Simulation summary

Calculations on NbO2Br [P21/m] (gap: HSE06) with the Bethe-Salpeter equation (on r²SCAN's bands) yield a BSE-calculated electron–hole binding energy of the lowest-lying spin-singlet exciton of 0.378 eV, a first bright exciton energy above S1 of 0.000 meV, a first bright exciton's total oscillator strength of 0.40 per nm³, a f_osc (first bright exciton, optimal polarization) of 1.2 per nm³ and an exciton singlet–triplet splitting of 24.3 meV. With r²SCAN, we obtain for Cs3SbO4 [P-43m] an atomic volume of 28 Å^3/atom. With GGA-PBEsol, we obtain for IrPd2Au3 [C2/m, no. 12] (under biaxial strain of -2.4% in the (100) plane, other dimensions fixed) a mean distance to the closest neighbouring atom of 2.728 Å, a shortest Au nearest-neighbour distance of 2.728 Å and a longest center-to-vertex distance in the Au coordination polyhedron of 2.833 Å. With GGA-PBEsol, we obtain for rhombohedral Sb (under uniaxial strain of -1% in the [11-20] direction) a lowest optical-branch frequency at the BZ center (negative for an imaginary mode) of 86.55 cm⁻¹. Calculations on a 2D slab of WMoS2Se2 [Pm, no. 6] (1-layer-thick film) with r²SCAN+rVV10 yield a cleavage energy Ecl of 0.4 J/m². Calculations on the Sc2SnC(10-12) surface [P6_3/mmc, no. 194] with r²SCAN yield a γ_surf of 1.4 J/m². With GGA-PBE, we obtain for Li6NH3 [C2/c, no. 15] a crystallographic density Dx of 0.92 g/cc and a cohesive energy of 2.51 eV/atom. With r²SCAN+D4, we obtain for K3Ba [Fm-3m] (remark: doubtful: it includes the strain energy of another functional's geometry) a mixing energy relative to K and Ba in the Im-3m structure of 134.9 meV atom⁻¹. Calculations on CaPdHg2In2 [Pmma] with r²SCAN yield a crystallographic density Dx of 9.34 g/cc, a formation energy ΔEcp relative to the most competing phases of 94 meV atom⁻¹, a cohesive energy of 2.41 eV/atom and a density of states at the Fermi level of 0.34 per eV per atom. With HSEsol, we obtain for Cs2SnI2Cl2 [Pbam] a net magnetic moment μ of 0.0 Bohr magnetons per atom. With r²SCAN+rVV10, we obtain for Ba(IO3)2 [P-3, no. 147] a crystallographic density Dx of 5.07 g/cc, a formation energy ΔEcp relative to the most competing phases of 44 meV atom⁻¹ and a cohesive energy of 3.62 eV/atom. In experiments on Ba(IO3)2 (C2/c), the density is 5.23 g/cm³ (293 K). Calculations on Ca2MnFeO5 [Pnma] with r²SCAN+U yield an atomic volume of 12 Å^3/atom. With r²SCAN, we obtain for RbNbS2 [P6_3/mmc, no. 194] (remark: without LO-TO splitting) a highest Γ-point phonon frequency of 403 cm⁻¹. With r²SCAN, we obtain for beta-LiAsSe2 an ion-clamped dielectric constant (r²SCAN) of 9.45. With r²SCAN, we obtain for the MgCoGa2(110) surface [Pnma, no. 62] (non-spin-polarized) an E_vac − EF of 4.2 eV. Calculations on SrHBr [P4/nmm, no. 129] with r²SCAN+rVV10 yield an atomic volume of 21 Å^3/atom. Experimentally, SrHBr (P4/nmm) has a volume of 21.99 Å³/atom (diffraction).